{"formula": "Ba3Zr2S7", "sg": "P42/mnm", "case": "on the r2SCAN+rVV10 structure", "xc": "mBJ", "calculated E_g^dir [eV]": 1.32, "experimental value": "band gap = 1.28 eV (single crystal, 295 K, photoluminescence peak)"}
{"formula": "Cs2KCeCl6", "sg": "Fm-3m", "xc": "HSE06", "calculated E_g^dir [eV]": 4.74}
{"formula": "monoclinic LiSO3Br", "sg": "#12", "xc": "HSE06", "calculated E_g^dir [eV]": 5.04, "calculated energy gap including spin-orbit interaction [eV]": 4.90}
{"formula": "orthorhombic SrMg2O3", "sg": "#71", "xc": "r2SCAN0", "calculated E_g^dir [eV]": 6.27, "volumetric mass density [g/cm^3]": 4.25}
{"formula": "rhombohedral K2Pb(BO3)2", "sg": "#166", "xc": "HSE06", "calculated E_g^dir [eV]": 2.06, "calculated energy gap including spin-orbit interaction [eV]": 2.09, "calculated smallest same-k valence-to-conduction gap with SOC [eV]": 2.09}
{"formula": "CaAgF6", "sg": "C2/m", "xc": "HSE06", "calculated E_g^dir [eV]": 2.07}
{"formula": "monoclinic BiNbO4", "sg": "#9", "xc": "r2SCANh", "calculated E_g^dir [eV]": 4.06, "calculated energy gap including spin-orbit interaction [eV]": 3.51, "volumetric mass density [g/cm^3]": 7.33, "signed distance to the hull of all other phases (positive above) [meV/atom]": 27, "experimental value": "BiNbO4 (phase not stated): band gap = 2.6 eV, density = 7.297 g/cm³ (from XRD lattice parameters); BiNbO4 (P-1): optical gap = 3.36 eV (at an unstated temperature, by diffuse reflectance, on a polycrystal)"}
{"formula": "trigonal NaLiTa2Se4", "sg": "#164", "xc": "HSE06", "calculated E_g^dir [eV]": 1.73, "calculated energy gap including spin-orbit interaction [eV]": 0.91, "calculated smallest same-k valence-to-conduction gap with SOC [eV]": 1.50}
{"formula": "triclinic C17H12ClNO", "sg": "#2", "xc": "HSE06", "calculated E_g^dir [eV]": 3.36, "calculated energy gap including spin-orbit interaction [eV]": 3.32}
{"formula": "Li2Se", "sg": "I41md", "xc": "HSE06", "calculated E_g^dir [eV]": 2.65, "calculated energy gap including spin-orbit interaction [eV]": 2.56}
{"formula": "monoclinic RbVO2(SeO4)·3H2O", "sg": "#4", "xc": "HSE06", "calculated E_g^dir [eV]": 4.62, "calculated energy gap including spin-orbit interaction [eV]": 4.60}
{"formula": "cuspidine-type Pr4Ga2O9", "xc": "HSE06", "remark": "4f levels left out", "calculated E_g^dir [eV]": 5.15}
{"formula": "Bi3O4Cl", "sg": "C2/c", "xc": "HSE06", "calculated E_g^dir [eV]": 3.63, "calculated energy gap including spin-orbit interaction [eV]": 3.36, "calculated smallest same-k valence-to-conduction gap with SOC [eV]": 3.36, "experimental value": "optical gap = 2.79 eV (at an unstated temperature, on a powder)"}
{"formula": "C11H8F7N2O3PS", "sg": "Pc", "xc": "r2SCAN+rVV10", "calculated E_g^dir [eV]": 2.91}
{"formula": "hexagonal Ce3(BO3)2Cl3", "sg": "#176", "xc": "HSE06", "calculated E_g^dir [eV]": 4.54}
{"formula": "Li4MnTaO6", "sg": "C2", "xc": "HSE06", "calculated E_g^dir [eV]": 2.80, "calculated energy gap including spin-orbit interaction [eV]": 2.63}